- α-quartz germania, (0001)-plane biaxial strain: -3%: LDA lowest zone-center optical phonon frequency (negative if imaginary) 138.7 cm-1
- RhSbO4 (P2_1/c): r²SCAN main component Vzz of the EFG tensor at Rh 7.19 ×10²¹ V/m², EFG asymmetry parameter η at the Rh site 0.43, main component Vzz of the EFG tensor at Sb -11.8 ×10²¹ V/m², EFG asymmetry parameter η at the Sb site 0.12, magnitude of CQ(Sb) 155 MHz, highest zero-field quadrupole resonance frequency of the Sb nuclei 46.5 MHz
- Mn4Co3Rh (I4/mmm): r²SCAN ε1 at 633 nm 10, imaginary dielectric function ε2(633 nm) 16
- YAsO (Imm2): r²SCAN 11 component of the elastic stiffness tensor in Voigt notation 176 GPa, 12 component of the elastic stiffness tensor in Voigt notation 44.2 GPa, 13 component of the elastic stiffness tensor in Voigt notation 83.2 GPa, 22 component of the elastic stiffness tensor in Voigt notation 183 GPa, 23 component of the elastic stiffness tensor in Voigt notation 43.8 GPa, 33 component of the elastic stiffness tensor in Voigt notation 163 GPa
- Ba3SrSb2O9 (P-1), electrons in the conduction band: HSE06+SOC peak τ-scaled power factor σS²/τ at 300 K 2.6 ×10¹⁰ W/(m K² s), peak τ-scaled power factor σS²/τ at 600 K 7.4 ×10¹⁰ W/(m K² s), peak τ-scaled power factor σS²/τ at 900 K 12 ×10¹⁰ W/(m K² s)
- Pb2MgWO6 (Fm-3m), (210) surface, ending in half a plane of Pb2O2 over MgWO4, from the bulk band edges: HSE surface ionization potential (IP) 6.53 eV
- Ca3WO6 (R3): HSE calculated band gap 5.03 eV; vs observed: Ca3WO6 (P21/c): band gap = 3.6 eV (powder, diffuse reflectance)
- Pd (Fm-3m), -0.75% biaxial strain in the (111) plane: GFN1-xTB (tight binding) volume 15.8 A^3/atom; vs observed: unstrained Pd (Fm-3m): volume = 14.71 Å³/atom (diffraction)
- GdFeCl (P-3m1): r2SCAN+rVV10 volume 22.4 A^3/atom
- Sr2Pt(OH)8 (P2_1/c): GW (G₀W₀@r2SCAN) calculated band gap 5.78 eV
- Y3Mg2Pt3In (Amm2): r²SCAN 5p orbital population per In atom (occupied states) 2.5, EF-referenced center of mass of the occupied In 5p partial DOS -2.79 eV
- La2RuZn3 (R-3m): r²SCAN density of states at the Fermi level 0.78 per eV per atom
- Li4Ba4ScB30 (P4/m): r²SCAN net magnetization 0.00 μ_B/atom
- double perovskite Ba2ScNbO6: r²SCAN energy separation ΔE to the next valence band 0.00 eV
- AgMg2InS4 (Pmn2_1), (010) slab: r2SCAN+rVV10 E_surf 0.65 J/m2
- TlSbBr6 (C2/c): r2SCAN+rVV10 main component Vzz of the EFG tensor at Tl -3.41 ×10²¹ V/m², EFG asymmetry parameter η at the Tl site 0.24, main component Vzz of the EFG tensor at Sb -2.08 ×10²¹ V/m², EFG asymmetry parameter η at the Sb site 0.67, magnitude of CQ(Sb) 27.3 MHz, highest zero-field quadrupole resonance frequency of the Sb nuclei 7.64 MHz
- YZn2Ga (P6_3/mmc): r²SCAN ⟨ε2^inter⟩ (800–2500 nm) 29
- Rb2HfBr6 (Fm-3m): HSE volume 35.9 A^3/atom
- RbCaInCl6 (P-31c): r2SCAN+rVV10 effective mass of conduction electrons within the a–b plane 0.96 m0, conduction-band effective mass along c 1.5 m0
- PbTiO3 (PTO) (P2_1/c): r²SCAN volume 15.8 A^3/atom; vs observed: PbTiO3 (P4mm): volume = 12.68 Å³/atom (298 K, diffraction)
- Ni2GaSeS2 (P1): r²SCAN maximum spin moment within an atomic sphere 1.16 Bohr magnetons, energy change from the most favourable altermagnetic order to the most favourable competing order -13 meV per magnetic atom
- CaPO3F·2H2O (P-1): r2SCAN+SOC valence-band spin-splitting energy 0.00 meV, spin-splitting coefficient αVB 0.00 eV Å, conduction-band spin splitting 0.00 meV, k-linear conduction-band spin-splitting coefficient 0.00 eV Å
- Ba2GaPSe2 (Pnma): r²SCAN formation enthalpy -1.60 eV per atom
- wurtzite gallium(III) nitride, complex formed by Li at the Ga position and Zn at the Ga position (LiGa–ZnGa): r²SCAN (remark: the host may rearrange around Li_Ga–Zn_Ga(+1); a lower state of Li_Ga–Zn_Ga(+1) may be missing) E_bind (Li_Ga^• + Zn_Ga^× -> (Li_Ga-Zn_Ga)^•, isolated defects minus complex) 0.23 eV